r2SCAN+rVV10 with HSE06 band edges gives the Al vacancy in AlICl6 [P21, no. 4] (assuming phase equilibrium with the bulk decomposition products) a formation energy with Fermi level in mid gap of 0.22 eV.
HISS gives In6S7 [P21/m, no. 11] (using the r²SCAN-relaxed structure) a computed band gap of 0.99 eV. When In6S7 (P21/m) is measured, the band gap is 0.75 eV (intrinsic dark conductivity).
DFT (r2SCAN) gives CsCuAlF6 [Pnma, no. 62] an energy above hull of 0.0 meV/atom, a cohesive energy of 4.57 eV/atom and a density of 4.41 g/cm³.
MS-B86bl predicts that HfCuSi [Pnma, no. 62] (remark: doubtful: it includes the strain energy of another functional's geometry) has a formation energy of -0.60 eV per atom.